Tables give the atomic electron affinity of hydrogen (H) as 73 kJ/mol. Tin (Sn) has an atomic electron affinity of 107 kJ/mol.